Simulation summary

[PBE] ordered Mg₀.₅Zn₀.₅Se (#166), substitutional Al impurity at the Zn site (Al_{Zn}), 1/7 substitution: unit-cell edge length a = 3.852 angstrom, unit-cell edge length c = 18.89 angstrom, mean dopant–neighbour distance over the 6 closest atoms = 2.626 angstrom, volume change per atom = 0.251 %
[PBEsol] YNi2B2C (I4/mmm), -3% biaxial strain in the (001) plane: unit-cell edge length a = 3.397 angstrom, unit-cell edge length c = 10.61 angstrom, D_calc = 6.508 g/cm^3, nearest-neighbor distance averaged over all atoms = 1.832 angstrom, minimum first-shell distance around C = 1.493 angstrom, maximum distance from C to its first-shell neighbors = 1.493 angstrom [experiment: unstrained YNi2B2C (I4/mmm): a = 3.528, c = 10.546 Å (polycrystal, X-ray diffraction)]
[PBEsol] löllingite (FeAs₂), under 20 GPa pressure: unit-cell edge length a = 5.113 angstrom, lattice parameter b = 5.735 angstrom, unit-cell edge length c = 2.722 angstrom, D_calc = 8.558 g/cm^3, nearest-neighbor distance averaged over all atoms = 2.251 angstrom, minimum first-shell distance around Fe = 2.251 angstrom [experiment: FeAs2 (Pnnm): a = 5.291, b = 5.987, c = 2.88 Å (powder XRD, on the paper's own axes); FeAs2 (loellingite, Pnnm) at ambient pressure: density 7.4 g/cm³]
[PBEsol] Ti₂AlN MAX phase, (0001) biaxial strain, ε = -1.2%: unit-cell edge length a = 2.929 angstrom, unit-cell edge length c = 13.63 angstrom, D_calc = 4.482 g/cm^3, nearest-neighbor distance averaged over all atoms = 2.242 angstrom, minimum first-shell distance around Al = 2.812 angstrom, maximum distance from Al to its first-shell neighbors = 2.929 angstrom [experiment: unstrained Ti2AlN (211 MAX phase, P63/mmc): a = 2.989, c = 13.614 Å; unstrained Ti2AlN (H phase, P63/mmc): density 4.31 g/cm³ (298 K, from X-ray lattice parameters)]
[PBEsol] rock-salt NaF (#225): unit-cell edge length a = 4.632 angstrom, D_calc = 2.805 g/cm^3, nearest-neighbor distance averaged over all atoms = 2.316 angstrom, minimum first-shell distance around F = 2.316 angstrom, maximum distance from F to its first-shell neighbors = 2.316 angstrom [experiment: a = 4.62 Å (298 K), density 2.804 g/cm³ (cubic, single crystal, 300 K)]
[PBEsol] Al₃P₂As (#44): unit-cell edge length a = 3.918 angstrom, lattice parameter b = 11.75 angstrom, unit-cell edge length c = 5.538 angstrom, D_calc = 2.838 g/cm^3, nearest-neighbor distance averaged over all atoms = 2.382 angstrom, smallest interatomic separation = 2.370 angstrom
[PBEsol] LiYS₂ (#166): unit-cell edge length a = 3.862 angstrom, unit-cell edge length c = 18.21 angstrom, D_calc = 3.389 g/cm^3, nearest-neighbor distance averaged over all atoms = 2.692 angstrom, mean interatomic distance between lithium and its 6 nearest neighbouring atoms = 2.687 angstrom [experiment: a = 3.898, c = 18.56 Å]
[PBEsol] SnSb₂Te₄, substitutional In impurity at the Sn site (In_{Sn}) in a sheet, 1/4 substitution: unit-cell edge length a = 4.290 angstrom, geometric thickness (center to center of the outermost atoms) = 10.98 angstrom, mean dopant–neighbour distance over the 6 closest atoms = 3.079 angstrom, relative change in area per atom = 0.042 %
[PBEsol] Al3AsSb2 (P3m1), -3% uniaxial strain along [0001]: unit-cell edge length a = 4.279 angstrom, unit-cell edge length c = 10.10 angstrom, D_calc = 4.139 g/cm^3, nearest-neighbor distance averaged over all atoms = 2.550 angstrom, minimum first-shell distance around Al = 2.439 angstrom, maximum distance from Al to its first-shell neighbors = 2.629 angstrom
[PBEsol] B2 ZrRu: unit-cell edge length a = 3.232 angstrom, D_calc = 9.460 g/cm^3, nearest-neighbor distance averaged over all atoms = 2.799 angstrom [experiment: a = 3.253 Å (diffraction)]
[PBE] Cu₂TlInSe₄ (#82), [001] axis strained uniaxially by -1.2%: unit-cell edge length a = 5.938 angstrom, unit-cell edge length c = 11.79 angstrom, D_calc = 6.091 g/cm^3, nearest-neighbor distance averaged over all atoms = 2.505 angstrom, minimum first-shell distance around Cu = 2.439 angstrom, maximum distance from Cu to its first-shell neighbors = 2.447 angstrom
[PBEsol] VGeSn (#43): unit-cell edge length a = 5.148 angstrom, lattice parameter b = 8.992 angstrom, unit-cell edge length c = 8.722 angstrom, D_calc = 7.972 g/cm^3, nearest-neighbor distance averaged over all atoms = 2.665 angstrom, smallest interatomic separation = 2.647 angstrom
[PBE] Ca3Ag3P2Bi (P3), Ge substituting for P (next to 3 Ag and 6 Ca), 1 in 6: unit-cell edge length a = 7.361 angstrom, unit-cell edge length c = 4.339 angstrom, mean dopant–neighbour distance over the 9 closest atoms = 2.959 angstrom, volume change per atom = 1.007 %
[PBEsol] antifluorite Li2S (Fm-3m): unit-cell edge length a = 5.655 angstrom, D_calc = 1.688 g/cm^3, nearest-neighbor distance averaged over all atoms = 2.449 angstrom [experiment: a = 5.708 Å (antifluorite), density 1.66 g/cm³]
[PBE+D3(BJ)] β-ZrNCl, under 3 GPa pressure: unit-cell edge length a = 3.576 angstrom, unit-cell edge length c = 26.49 angstrom, D_calc = 4.776 g/cm^3, nearest-neighbor distance averaged over all atoms = 2.319 angstrom, minimum first-shell distance around Cl = 2.727 angstrom, maximum distance from Cl to its first-shell neighbors = 3.043 angstrom [experiment: ZrNCl (R-3m) at ambient pressure: a = 3.605, c = 27.672 Å (single crystal, single-crystal X-ray diffraction)]
[r2SCAN] AuCuSn2 (P3m1), In substituting for Sn (site 1 of 6), 16.7% In: unit-cell edge length a = 4.236 angstrom, unit-cell edge length c = 15.91 angstrom, mean dopant–neighbour distance over the 6 closest atoms = 2.736 angstrom, volume change per atom = -0.716 %
[PBEsol] wurtzite BeO: unit-cell edge length a = 2.695 angstrom, unit-cell edge length c = 4.376 angstrom, D_calc = 3.018 g/cm^3, nearest-neighbor distance averaged over all atoms = 1.645 angstrom, minimum first-shell distance around O = 1.645 angstrom, maximum distance from O to its first-shell neighbors = 1.653 angstrom [experiment: a = 2.7, c = 4.384 Å (hexagonal), density 3.03 g/cm³ (wurtzite)]
[PBEsol] TiWSi4 (F222): unit-cell edge length a = 4.654 angstrom, lattice parameter b = 8.203 angstrom, unit-cell edge length c = 8.537 angstrom
[r2SCAN] ordered W₀.₇₅Mo₀.₂₅Ge₀.₂₅Si₁.₇₅ (#25): unit-cell edge length a = 3.225 angstrom, lattice parameter b = 6.455 angstrom, unit-cell edge length c = 7.852 angstrom
[PBEsol] Sc₂GaN₃ (#139): unit-cell edge length a = 3.121 angstrom, unit-cell edge length c = 13.14 angstrom, D_calc = 5.233 g/cm^3, nearest-neighbor distance averaged over all atoms = 2.151 angstrom, minimum first-shell distance around Sc = 2.146 angstrom, maximum distance from Sc to its first-shell neighbors = 2.265 angstrom
[PBEsol] CdCN₂ (#166): unit-cell edge length a = 3.535 angstrom, unit-cell edge length c = 14.53 angstrom, D_calc = 4.827 g/cm^3, nearest-neighbor distance averaged over all atoms = 1.517 angstrom, minimum first-shell distance around N = 1.235 angstrom, maximum distance from N to its first-shell neighbors = 1.235 angstrom [experiment: a = 3.532, c = 14.555 Å (diffraction)]
[PBEsol] Cu₂Al₃ (#164): unit-cell edge length a = 4.098 angstrom, unit-cell edge length c = 4.984 angstrom, D_calc = 4.766 g/cm^3, nearest-neighbor distance averaged over all atoms = 2.456 angstrom, minimum first-shell distance around Al = 2.446 angstrom, maximum distance from Al to its first-shell neighbors = 2.943 angstrom [experiment: a = 4.106, c = 5.094 Å (powder)]
[PBEsol] NaCl-type LaSb: unit-cell edge length a = 6.453 angstrom, D_calc = 6.444 g/cm^3, nearest-neighbor distance averaged over all atoms = 3.226 angstrom [experiment: a = 6.48 Å (NaCl type (B1))]
[PBEsol] NbAs (I41md): unit-cell edge length a = 3.440 angstrom, unit-cell edge length c = 11.59 angstrom, D_calc = 8.125 g/cm^3, nearest-neighbor distance averaged over all atoms = 2.603 angstrom [experiment: a = 3.452, c = 11.673 Å (tetragonal NbAs-type, 300 K, powder XRD), density 7.93 g/cm³ (tetragonal)]
[PBE+U] ordered Rb₀.₅Li₃.₅CoO₃ (#12): unit-cell edge length a = 10.17 angstrom, lattice parameter b = 3.667 angstrom, unit-cell edge length c = 10.03 angstrom, cell angle beta (conventional cell) = 93.20 deg
[PBEsol] Ti₄Al₂CN (#164): unit-cell edge length a = 3.004 angstrom, unit-cell edge length c = 13.55 angstrom, D_calc = 4.255 g/cm^3, nearest-neighbor distance averaged over all atoms = 2.263 angstrom [experiment: Ti2AlC0.5N0.5 (alloy, 211 MAX phase, P63/mmc): density 4.2 g/cm³]
[PBEsol] InGa2AsSb2 (Cm), +0.8% uniaxial strain along [100]: unit-cell edge length a = 14.45 angstrom, lattice parameter b = 4.311 angstrom, unit-cell edge length c = 12.16 angstrom, D_calc = 5.555 g/cm^3, nearest-neighbor distance averaged over all atoms = 2.569 angstrom, minimum first-shell distance around Sb = 2.617 angstrom
[PBEsol] zinc-blende GaN (#216): unit-cell edge length a = 4.497 angstrom, D_calc = 6.117 g/cm^3, nearest-neighbor distance averaged over all atoms = 1.947 angstrom, mean interatomic distance between nitrogen and its 4 nearest neighbouring atoms = 1.947 angstrom [experiment: a = 4.54 Å (zincblende, transmission electron microscopy), density 6.095 g/cm³ (zincblende)]
[rev-vdW-DF2] NbWMo₂S₈ (#25), substitutional Br impurity at the S site (Br_{S}) (next to 1 Mo and 2 Nb), 1/16 substitution: unit-cell edge length a = 3.211 angstrom, lattice parameter b = 12.34 angstrom, unit-cell edge length c = 5.570 angstrom, mean dopant–neighbour distance over the 3 closest atoms = 2.616 angstrom, volume change per atom = 1.518 %
[PBEsol] rhombohedral Al₄C₃, [0001] axis strained uniaxially by +1.6%: unit-cell edge length a = 3.331 angstrom, unit-cell edge length c = 25.38 angstrom, D_calc = 2.940 g/cm^3, nearest-neighbor distance averaged over all atoms = 1.977 angstrom, minimum first-shell distance around Al = 1.940 angstrom, maximum distance from Al to its first-shell neighbors = 2.210 angstrom [experiment: unstrained Al4C3 (R-3m): a = 3.33, c = 24.89 Å (X-ray diffraction), density 2.99 g/cm³ (theoretical density)]
[PBEsol] tetragonal PbTiO3 (P4mm), at 5 GPa: unit-cell edge length a = 3.869 angstrom, unit-cell edge length c = 3.989 angstrom, D_calc = 8.430 g/cm^3, nearest-neighbor distance averaged over all atoms = 2.009 angstrom, minimum first-shell distance around O = 1.803 angstrom, maximum distance from O to its first-shell neighbors = 1.950 angstrom [experiment: PbTiO3 (P4mm) at ambient pressure: density 7.9 g/cm³ (single crystal); PbTiO3 (tetragonal perovskite, P4mm) at ambient pressure: a = 3.902, c = 4.156 Å (single crystal, 298 K, neutron diffraction)]
[PBEsol] PtCu₃ (#221), (111) biaxial strain, ε = +0.75%: unit-cell edge length a = 3.678 angstrom, D_calc = 12.88 g/cm^3, nearest-neighbor distance averaged over all atoms = 2.588 angstrom, minimum first-shell distance around Cu = 2.588 angstrom, maximum distance from Cu to its first-shell neighbors = 2.613 angstrom, strain along the (111) plane normal = -0.661 % [experiment: unstrained PtCu3 (ordered Cu3Au type, Pm-3m): a = 3.682 Å]